First-principles data

1. brannerite-type ZnV2O6: r2SCAN meta-GGA static k value 18.9 [measured: static permittivity = 14.6 (polycrystal, microwave dielectric measurement)]
2. Sc2TiO5 (space group Cmcm): r2SCAN meta-GGA static k value 21.4